r2SCAN+U shifted to the HSE06 gap run on tetragonal CuMg14NiO16 (P4/mmm) finished: n_∞ = 1.75, electronic part of the relative permittivity (ε_el) = 3.06, refractive index at 589 nm = 1.80, birefringence in the long-wavelength limit = 0.160, birefringence value (Δn) at λ = 589 nm = 0.248, ν_d = 14
r2SCAN+U shifted to the HSE06 gap run on K2Co3O6 (C2) finished: n_∞ = 2.27, electronic part of the relative permittivity (ε_el) = 5.13, refractive index at 589 nm = 2.44, birefringence in the long-wavelength limit = 0.363, birefringence value (Δn) at λ = 589 nm = 0.478, ν_d = 7.4
r2SCAN shifted to the HSE06 gap run on monoclinic Tl2Sr2NpO6 (C2/m) finished: n_∞ = 2.05, electronic part of the relative permittivity (ε_el) = 4.20, refractive index at 589 nm = 2.11, birefringence in the long-wavelength limit = 0.068, birefringence value (Δn) at λ = 589 nm = 0.077, ν_d = 22
r2SCAN+rVV10 shifted to the HSE06 gap run on monoclinic Ho3NTe3 (P21/c) finished: n_∞ = 2.89, electronic part of the relative permittivity (ε_el) = 8.35, refractive index at 589 nm = 3.45, birefringence in the long-wavelength limit = 0.163, birefringence value (Δn) at λ = 589 nm = 0.523, energy at which direct absorption first reaches 1 per micrometre = 2.12 eV
r2SCAN+rVV10 shifted to the HSE06 gap run on monoclinic ordered Rb0.5K0.5InCl2 (P2/m) finished: n_∞ = 1.86, electronic part of the relative permittivity (ε_el) = 3.46, refractive index at 589 nm = 1.93, birefringence in the long-wavelength limit = 0.002, birefringence value (Δn) at λ = 589 nm = 0.001, ν_d = 17
r2SCAN shifted to the HSE06 gap run on monoclinic Na2FeIO6 (P21/c) finished: n_∞ = 2.10, electronic part of the relative permittivity (ε_el) = 4.39, refractive index at 589 nm = 2.21, birefringence in the long-wavelength limit = 0.038, birefringence value (Δn) at λ = 589 nm = 0.056, ν_d = 12
r2SCAN shifted to the HSE06 gap run on rhombohedral LaZnSbO (R-3m) finished: n_∞ = 3.14, electronic part of the relative permittivity (ε_el) = 9.83, refractive index at 589 nm = 3.80, birefringence in the long-wavelength limit = 0.104, birefringence value (Δn) at λ = 589 nm = 0.198, energy at which direct absorption first reaches 1 per micrometre = 1.47 eV
r2SCAN shifted to the HSE06 gap with spin–orbit coupling run on orthorhombic Tl3Mg2Br7 (Cmmm) finished: n_∞ = 2.06, electronic part of the relative permittivity (ε_el) = 4.25, refractive index at 589 nm = 2.14, birefringence in the long-wavelength limit = 0.036, birefringence value (Δn) at λ = 589 nm = 0.045, ν_d = 18
r2SCAN shifted to the HSE06 gap run on Cs4TlNp3O12 (Im-3m) finished: n_∞ = 2.11, electronic part of the relative permittivity (ε_el) = 4.45, refractive index at 589 nm = 2.20, energy at which direct absorption first reaches 1 per micrometre = 3.48 eV, calculated optical absorption onset relative to E_g = 0.89 eV, energy at which direct absorption first reaches 10 per micrometre = 3.69 eV
r2SCAN+rVV10 shifted to the HSE06 gap run on MgSO4·5H2O (P-1) finished: n_∞ = 1.50, electronic part of the relative permittivity (ε_el) = 2.26, refractive index at 589 nm = 1.51, birefringence in the long-wavelength limit = 0.025, birefringence value (Δn) at λ = 589 nm = 0.025, ν_d = 90; vs measured: refractive index 1.493 (pentahydrite, at 589 nm, greatest principal value)
r2SCAN shifted to the HSE06 gap run on triclinic BaCu2(PO4)2 (P-1) finished: n_∞ = 1.68, electronic part of the relative permittivity (ε_el) = 2.83, refractive index at 589 nm = 1.71, birefringence in the long-wavelength limit = 0.047, birefringence value (Δn) at λ = 589 nm = 0.055, ν_d = 32
r2SCAN+rVV10 shifted to the HSE06 gap run on monoclinic Tl2Ca2US6 (C2/m) finished: n_∞ = 2.44, electronic part of the relative permittivity (ε_el) = 5.97, refractive index at 589 nm = 2.66, birefringence in the long-wavelength limit = 0.122, birefringence value (Δn) at λ = 589 nm = 0.168, energy at which direct absorption first reaches 1 per micrometre = 2.65 eV
r2SCAN+rVV10 shifted to the HSE06 gap run on triclinic RbMg2PuCl8 (P-1) finished: n_∞ = 1.62, electronic part of the relative permittivity (ε_el) = 2.63, refractive index at 589 nm = 1.64, birefringence in the long-wavelength limit = 0.016, birefringence value (Δn) at λ = 589 nm = 0.017, ν_d = 56
r2SCAN shifted to the HSE06 gap run on H-lanthanum borate finished: n_∞ = 1.80, electronic part of the relative permittivity (ε_el) = 3.23, refractive index at 589 nm = 1.82, birefringence in the long-wavelength limit = 0.111, birefringence value (Δn) at λ = 589 nm = 0.116, ν_d = 59; vs measured: LaBO3 (Pnma): refractive index 1.877 (powder, at 589 nm, middle principal value, grain immersion in white light)
r2SCAN shifted to the HSE06 gap run on monoclinic SrGeO3 (strontium germanate) (P21/c) finished: n_∞ = 1.69, electronic part of the relative permittivity (ε_el) = 2.87, refractive index at 589 nm = 1.71, birefringence in the long-wavelength limit = 0.049, birefringence value (Δn) at λ = 589 nm = 0.051, ν_d = 51
r2SCAN+rVV10 shifted to the HSE06 gap run on trigonal K3ICl2 (P-3m1) finished: n_∞ = 1.63, electronic part of the relative permittivity (ε_el) = 2.65, refractive index at 589 nm = 1.65, birefringence in the long-wavelength limit = 0.007, birefringence value (Δn) at λ = 589 nm = 0.007, ν_d = 36
r2SCAN shifted to the HSE06 gap run on orthorhombic Cu2HgSiSe4 (Pmn21) finished: n_∞ = 2.96, electronic part of the relative permittivity (ε_el) = 8.78, refractive index at 589 nm = 3.23, birefringence in the long-wavelength limit = 0.075, birefringence value (Δn) at λ = 589 nm = 0.028, energy at which direct absorption first reaches 1 per micrometre = 1.12 eV
r2SCAN+rVV10 shifted to the HSE06 gap run on triclinic C6H12BO4N2Br (P1) finished: n_∞ = 1.59, electronic part of the relative permittivity (ε_el) = 2.52, refractive index at 589 nm = 1.60, birefringence in the long-wavelength limit = 0.124, birefringence value (Δn) at λ = 589 nm = 0.132, ν_d = 48
r2SCAN+U shifted to the HSE06 gap run on monoclinic Li4NiWO6 (C2) finished: n_∞ = 2.04, electronic part of the relative permittivity (ε_el) = 4.16, refractive index at 589 nm = 2.10, birefringence in the long-wavelength limit = 0.078, birefringence value (Δn) at λ = 589 nm = 0.090, ν_d = 24
r2SCAN shifted to the HSE06 gap run on monoclinic PaGeO4Cl (C2/m) finished: n_∞ = 1.97, electronic part of the relative permittivity (ε_el) = 3.89, refractive index at 589 nm = 2.02, birefringence in the long-wavelength limit = 0.110, birefringence value (Δn) at λ = 589 nm = 0.127, ν_d = 25
r2SCAN+rVV10 shifted to the HSE06 gap run on C17H13FO2 (P-1) finished: n_∞ = 1.86, electronic part of the relative permittivity (ε_el) = 3.47, refractive index at 589 nm = 1.95, birefringence in the long-wavelength limit = 0.405, birefringence value (Δn) at λ = 589 nm = 0.493, ν_d = 12
r2SCAN+rVV10 shifted to the HSE06 gap run on monoclinic PdTeO3 (P21/m) finished: n_∞ = 2.30, electronic part of the relative permittivity (ε_el) = 5.27, refractive index at 589 nm = 2.43, birefringence in the long-wavelength limit = 0.145, birefringence value (Δn) at λ = 589 nm = 0.191, energy at which direct absorption first reaches 1 per micrometre = 2.82 eV
r2SCAN shifted to the HSE06 gap with spin–orbit coupling run on Tl2ZnBr3Cl (P21/m) finished: n_∞ = 2.07, electronic part of the relative permittivity (ε_el) = 4.27, refractive index at 589 nm = 2.15, birefringence in the long-wavelength limit = 0.090, birefringence value (Δn) at λ = 589 nm = 0.105, ν_d = 17
r2SCAN+rVV10 shifted to the HSE06 gap run on orthorhombic Bi3GaS6 (Cmc21) finished: n_∞ = 3.25, electronic part of the relative permittivity (ε_el) = 10.5, refractive index at 589 nm = 3.85, birefringence in the long-wavelength limit = 0.071, birefringence value (Δn) at λ = 589 nm = 0.086, energy at which direct absorption first reaches 1 per micrometre = 2.37 eV